DFT results

Calculations on tetragonal barium plumbate (biaxially strained by +2% in the (100) plane) with optPBE-vdW yield a volume of 17 A^3/atom. Measurements on unstrained BaPbO3 (C2/m) find a volume of 15.47 Å³/atom (diffraction).
With HISS, we obtain for RuSn<sub>2</sub> in I4/mcm, #140 a volume of 19 A^3/atom. Experiment gives RuSn2 (I4/mcm) a volume of 19.37 Å³/atom (diffraction).
With DFT-PBEsol, we obtain for Ca<sub>3</sub>CoC<sub>4</sub> in C2/m, #12 (biaxially strained by +1% in the (100) plane) a volume of 15 A^3/atom.
With PET-OMat-S (machine-learned potential), we obtain for Ba<sub>4</sub>Rh<sub>2</sub>AgAuN<sub>2</sub> in P4/mmm, #123 (P4/mmm ordering, 100% unlike pairs) a volume of 26 A^3/atom.
Calculations on SrCeCuSeS2 in Cmcm with DFT-r2SCAN yield a volume of 25 A^3/atom.
Calculations on Li<sub>3</sub>VTe<sub>4</sub> in P-43m, #215 with DFT-r2SCAN (remark: doubtful: two programs disagree under PBEsol) yield a volume of 36 A^3/atom.
Calculations on ScAgTe<sub>2</sub> in P-42<sub>1</sub>m, #113 with DFT-PBEsol yield a volume of 25 A^3/atom.
Calculations on CdHg<sub>4</sub>SeS<sub>2</sub>Te<sub>2</sub> in Cm, #8 with DFT-PBEsol yield a volume of 29 A^3/atom.